Computed values

- C8H6BrNS (space group P212121): r2SCAN+rVV10 E above hull 338 meV atom⁻¹, cohesive energy 4.91 eV atom⁻¹, calculated density 1.85 g/cm3
- SrPtSi4O10 (space group P4/ncc): HSE enthalpy of formation -2.67 eV atom⁻¹
- Zr5Ag intermetallic (space group P4/mmm): r²SCAN plasma frequency 3.67 eV, square root of the mean-square Fermi velocity 3.25 ×10⁵ m/s, ρ0λ product 13.2 ×10⁻¹⁶ Ω m², smallest principal plasma frequency 2.69 eV, maximum plasma frequency 4.07 eV, resistivity scaling figure of merit ρλ for the best axis 10.6 ×10⁻¹⁶ Ω m²
- Ba3Zn2Ga3 intermetallic (space group C2/m): r²SCAN shear modulus G 17.8 GPa, Young's modulus (Y) 44.9 GPa, Poisson's ratio 0.26, calculated density 5.22 g/cm3, bulk modulus B 31.1 GPa, universal anisotropic index 1.3
- LaYCo4 intermetallic (space group Pmmm): r²SCAN elastic modulus c11 173 GPa, elastic modulus c12 46.4 GPa, elastic modulus c13 100 GPa, elastic modulus c22 144 GPa, elastic modulus c23 46.9 GPa, elastic modulus c33 174 GPa
- barium zinc bismuth phosphide (Ba2ZnBiP) (space group P21/m): r2SCAN+rVV10 elastic modulus c46 -2.1 GPa
- Li6NBr3 (space group Ibca), C dopant on a N site, site 8a at 0 0 0, in the growth that favours it most: r2SCAN with HSE06 band edges defect formation energy at mid-gap 2.34 eV
- silver aluminum sulfide (AgAl5S8) (space group F-43m), at 300 K: r²SCAN median mean free path of heat carriers 18 nm, median group speed of heat-conducting phonon modes 2.9 km/s, median τph (heat carriers) 6.4 ps
- C6H22Br4N2Sn (space group P-1): EV93 electron effective mass 1.17 m₀
- lithium cerium bromide (LiCeBr5) (space group C2/c): r2SCAN+rVV10 EFG Vzz (Li) -0.056 ×10²¹ V/m², quadrupole asymmetry parameter for lithium 0.23, magnitude of the Li quadrupole coupling constant 0.054 MHz, highest NQR transition frequency for Li 0.027 MHz, EFG Vzz (Ce) 11.7 ×10²¹ V/m², quadrupole asymmetry parameter for cerium 0.32
- antifluorite Na2S (space group Fm-3m): HSE calculated Eg (direct) 3.57 eV
- V3Sb contact on Si (111): r2SCAN with HSE06 band edges (remark: this method failed its lab check) n-SBH 0.31 eV, p-SBH 0.81 eV
- YPd2In5 intermetallic (space group Immm): r²SCAN bulk modulus 85 GPa
- C20H18Br2O4 (space group P-1): r2SCAN+rVV10 E above hull 208 meV atom⁻¹, cohesive energy 4.97 eV atom⁻¹, calculated density 1.77 g/cm3
- Ca6AgGa (space group I4/mmm): r²SCAN real permittivity ε′ at 633 nm -9.5, ε2 at 633 nm 5.0
- YRhZn2 (space group Cmcm): r²SCAN volume per atom 17.8 A^3/atom
- YAP (YAlO3), +1% biaxial strain in the (100) plane: r²SCAN volume per atom 10.3 A^3/atom; vs expt.: unstrained YAlO3 (P63/mmc): volume 12.34 Å³/atom (diffraction)
- barium molybdenum oxide (BaMoO3) (space group P63/mmc): r²SCAN magnetization M 0.00 μ_B/atom
- Ti2Co3Cu2 intermetallic (space group R3m): GGA-PBEsol volume per atom 12.0 A^3/atom
- spinel MgRh2O4, (1 1 0) surface, terminated by a half-occupied layer of O over a half-occupied layer of Rh, a half-occupied layer of O and MgRhO2, from the bulk band edges: HSE surface EA 3.36 eV
- Ta5Ga3 (space group I4/mcm): r²SCAN shear modulus G 93.7 GPa, Young's modulus (Y) 242 GPa, Poisson's ratio 0.29, calculated density 13.9 g/cm3, bulk modulus B 195 GPa, universal anisotropic index 0.68
- cesium uranium bromide (Cs2UBr6) (space group Fm-3m): r2SCAN+U E above hull 0.0 meV atom⁻¹, calculated density 4.62 g/cm3
- KNaPrTaO5 (space group P4/nmm): r²SCAN electron effective mass 0.91 m₀
- As3PTe6 (space group Pm): rVV10 bulk modulus 31 GPa
- lanthanum germanide (LaGe5) (space group Immm): r²SCAN maximum phonon energy 28 meV
- alpha-GaGeTe, electrons: HSE06 + SOC Seebeck coefficient at 600 K and a carrier concentration of 1e+18 cm⁻³ -568 μV K⁻¹, Seebeck coefficient at 600 K and a carrier concentration of 1e+19 cm⁻³ -371 μV K⁻¹, Seebeck coefficient at 600 K and a carrier concentration of 1e+20 cm⁻³ -182 μV K⁻¹, Seebeck coefficient at 600 K and a carrier concentration of 1e+21 cm⁻³ -44 μV K⁻¹
- ZrTi2Ru intermetallic (space group Immm): r²SCAN enthalpy of formation -0.39 eV atom⁻¹
- amorphous Zr47Ti31Hf11Mg11 oxide: r2SCAN+rVV10 (remark: a learned potential made the glass; this method failed its lab check; its conductivities tend to be low) Allen-Feldman thermal conductivity at 300 K 1.07 W/(m·K), thermal diffusivity κ/(ρc) at 300 K 0.410 mm²/s
- Mg14NiZn intermetallic (space group P-6m2): r²SCAN enthalpy of formation 0.03 eV atom⁻¹
- GaNpSn2Br8 (space group P2/m): r2SCAN+rVV10 modulus of the Np atomic spin moment with SO coupling 3.62 μB
- Ta4Rh intermetallic (space group I4/m): GGA-PBEsol enthalpy of formation -0.22 eV atom⁻¹
- barium yttrium silver selenide (BaYAgSe3) (space group Cmcm), Zr dopant on an Y site, in the growth that favours it most: r2SCAN+rVV10 with HSE06 band edges (remark: further charges may be stable) defect formation energy at mid-gap 0.73 eV